Simulation summary

In the lab, Zn2SbN3 (alloy, P63mc) shows a band gap of 1.55 eV (film, 4.25 K, near-band-edge photoluminescence). Within HSE06, wurtzite-derived Zn2SbN3 (space group Cmc21) is found to have a computed band-gap energy of 1.51 eV.
AgCu2MnSe4(0 0 1) surface (space group I-42m) (top layer half a plane of Cu, then 2 Se) was studied in r²SCAN, where its γ_surf equals 0.34 J/m².
Within PET-OMat-S (machine-learned potential), Al2WO6 (space group P-31m) (remark: without LO-TO splitting) is found to have a highest optical phonon frequency at Γ of 831 cm⁻¹.
Within r²SCAN, Sc6RhZn3 (space group P21/m) is found to have a mean atoms-in-molecules (AIM) basin volume for Sc of 13.1 Å³, a mean atoms-in-molecules (AIM) basin volume for Rh of 31.9 Å³ and a mean atoms-in-molecules (AIM) basin volume for Zn of 27.3 Å³.
Ag6SiF12 (space group R-3) was studied in r²SCAN, where its formation energy from the elements equals -1.82 eV/atom.
Ir3Rh5 (space group P4/mmm) was studied in r²SCAN, where its atomic volume equals 13.9 Å3/atom.
CuInS2 (copper indium disulfide) (space group Pna2_1) was studied in r2SCAN + spin-orbit coupling (remark: The undoped crystal's own electrons and holes change the coefficient by 10 μV/K or more up to 10¹⁹ per cm³ at 600 K and up to 10²⁰ at 900 K, and the second set's often at heavier doping and lower temperature too. Those values, of which some even have their sign reversed, hang on the gap, and on giving electrons and holes the same relaxation time. r2SCAN usually makes a gap too narrow. HSE06 gives these bands a gap of 1.21 eV), where its Seebeck coefficient at zero doping and T = 300 K equals -559 μV/K, its Seebeck coefficient at zero doping and T = 600 K equals -270 μV/K and its Seebeck coefficient at zero doping and T = 900 K equals -185 μV/K.
TaW2N5 (space group P3) was studied in r²SCAN, where its atomic volume equals 11.1 Å3/atom.
Sr6AgGa (space group I4/mmm) was studied in r²SCAN, where its computed band-gap energy equals 0.00 eV.
NbTe2 (space group P63/mmc) was studied in r2SCAN+rVV10, where its partial DOS of Nb 4d states at E_F per eV and Nb atom equals 1.32, its partial DOS of Te 5s states at E_F per eV and Te atom equals 0.016 and its partial DOS of Te 5p states at E_F per eV and Te atom equals 0.26.
Within r2SCAN+rVV10, C4H9N3O2 (space group P2_1/c) is found to have a computed smallest valence-to-conduction band separation at the same k-point of 5.15 eV.
SrCuO2(1 1 1) surface (space group Cmcm) (top layer O, then Cu, from the bulk band edges) was studied in HSE06, where its valence band maximum below the vacuum level equals 4.72 eV.
orthorhombic zinc silicon nitride (space group Pna2_1) was studied in r²SCAN, where its number of 3d electrons per zinc atom in filled states equals 10, its occupied Zn 3d band centre relative to the VBM equals -5.06 eV, its number of 3p electrons per silicon atom in filled states equals 1.1, its occupied Si 3p band centre relative to the VBM equals -4.78 eV, its number of 2p electrons per nitrogen atom in filled states equals 4.7 and its occupied N 2p band centre relative to the VBM equals -3.16 eV.
Within r²SCAN, YZrMo4 (space group F-43m) is found to have an electric field gradient (EFG) V_zz at yttrium nuclei of 0.00 ×10²¹ V/m², an electric field gradient (EFG) V_zz at zirconium nuclei of 0.00 ×10²¹ V/m², an electric field gradient (EFG) V_zz at molybdenum nuclei of -1.10 ×10²¹ V/m², a η_Q(Mo) of 0.00, a size of the Mo NMR quadrupolar coupling C_Q of 0.583 MHz and a highest zero-field quadrupole resonance frequency of the Mo nuclei of 0.175 MHz.
Ag3P11 (space group Cm) (3 GPa) was studied in HSE06, where its longest Ag–X distance (X = first-shell neighbor) equals 2.579 Å and its ΔV/V equals -4.733 %.
Ni2(PO4)F (space group C2/c) was studied in r2SCAN+U, where its modulus of rigidity equals 57 GPa and its Young's modulus (Y) equals 151 GPa.